Computed values

tetragonal RuRhSn<sub>4</sub> (space group I422, #97) | r2SCAN+D3(BJ) | atomic volume: 19.3 Å³/atom
K5HBr4 (space group I4/mmm) | DFT (r2SCAN) | atomic volume: 34.4 Å³/atom
B20 CoGe (space group P213), +0.75% biaxial strain in the (111) plane | DFT (PBEsol) | atomic volume: 12.1 Å³/atom
YScPt2Ga4 (space group Amm2) | DFT (r2SCAN) | atomic volume: 17.6 Å³/atom
WNiB (space group I4/mcm, #140), random substitutional alloy | DFT (r2SCAN) | atomic volume: 10.6 Å³/atom
rhombohedral BiAsSe<sub>3</sub> (space group R3m, #160) | optB86b-vdW | atomic volume: 25.9 Å³/atom
rhombohedral RbCd<sub>4</sub>P<sub>2</sub>As (space group R-3m, #166), (0001) plane strained biaxially by +0.5% | MACE-MPA-0 (machine-learned potential) | atomic volume: 26.8 Å³/atom
monoclinic AcCoN<sub>3</sub> (space group C2/m, #12) | DFT (r2SCAN) | atomic volume: 16.8 Å³/atom
triclinic Zr<sub>3</sub>VTa<sub>6</sub>Si<sub>8</sub> (space group P1, #1) | DFT (PBEsol) | atomic volume: 15.9 Å³/atom
Cs2InBiI6 (space group Fm-3m), -3% biaxial strain in the (111) plane | PET-OMAD-S (machine-learned potential) | atomic volume: 46.8 Å³/atom
orthorhombic ErCoSn (space group Pnma, #62) | DFT (r2SCAN) | atomic volume: 20.4 Å³/atom [experiment: volume 19.81 Å³/atom (diffraction)]
tetragonal CaIrRuSi<sub>2</sub> (space group I-4m2, #119) | revTPSS | atomic volume: 16.6 Å³/atom
rhombohedral HfNb<sub>3</sub>S<sub>6</sub> (space group R-3, #148) | DFT (r2SCAN) | atomic volume: 21.4 Å³/atom
B19 TiAu (space group Pmma), +1.5% biaxial strain in the (001) plane | DFT (r2SCAN) | atomic volume: 17.1 Å³/atom [experiment: unstrained TiAu (Pm-3m): volume 17.23 Å³/atom (diffraction)]
Au2Be (space group I4/mmm) | DFT (r2SCAN) | atomic volume: 14.3 Å³/atom
monoclinic Ca<sub>12</sub>Co<sub>7</sub>FeO<sub>24</sub> (space group P2, #3) | r2SCAN+U | atomic volume: 11.2 Å³/atom
Mo (space group Im-3m), -2.4% uniaxial strain along [001] | AM05 | atomic volume: 15.1 Å³/atom [experiment: unstrained Mo (Im-3m): volume 15.58 Å³/atom (diffraction)]
Y3AgAl3Si2 (space group P-62m) | DFT (r2SCAN) | atomic volume: 19.9 Å³/atom
rhombohedral LaTi<sub>4</sub>Se<sub>8</sub> (space group R-3m, #166) | DFT (r2SCAN) | atomic volume: 25.1 Å³/atom
rhombohedral Cd<sub>3</sub>(OH)<sub>2</sub>Cl<sub>4</sub> (space group R-3m, #166) | HSE06+D3 | atomic volume: 17.9 Å³/atom
V5Al (space group C2/m) | DFT (r2SCAN) | atomic volume: 13.6 Å³/atom
tetragonal Nd<sub>2</sub>Fe<sub>2</sub>O<sub>3</sub>Se<sub>2</sub> (space group I4/mmm, #139) | DFT (PBEsol) | atomic volume: 15.5 Å³/atom
ScMgZrAg (space group P4mm) | DFT (r2SCAN) | atomic volume: 21.2 Å³/atom
monoclinic Sc<sub>5</sub>Ni (space group C2/m, #12), at 2 GPa | DFT (r2SCAN) | atomic volume: 21.2 Å³/atom
tetragonal Mg<sub>2</sub>ZrNi<sub>4</sub>Ge (space group P4/mmm, #123) | DFT (PBEsol) | atomic volume: 13.7 Å³/atom
SrLaC4 (space group C2/m) | DFT (r2SCAN) | atomic volume: 17.9 Å³/atom
monoclinic KMgSbTe<sub>3</sub> (space group P2<sub>1</sub>/m, #11) | r2SCAN+rVV10 | atomic volume: 35.6 Å³/atom
rhombohedral Cd<sub>2</sub>BiSbO<sub>6</sub> (space group R-3, #148) | DFT (PBEsol) | atomic volume: 14.2 Å³/atom
MgHf2N3 (space group Pnma) | DFT (r2SCAN) | atomic volume: 11.2 Å³/atom
hexagonal TaSn<sub>3</sub>Se<sub>6</sub>Te<sub>2</sub> (space group P-6m2, #187) | rev-vdW-DF2 | atomic volume: 25.4 Å³/atom
monoclinic K<sub>2</sub>NiO<sub>3</sub> (space group C2/c, #15) | DFT (r2SCAN) | atomic volume: 14.8 Å³/atom
TaVCo2Sb2 (space group P-4m2) | hybrid DFT (HSE06) | atomic volume: 17.0 Å³/atom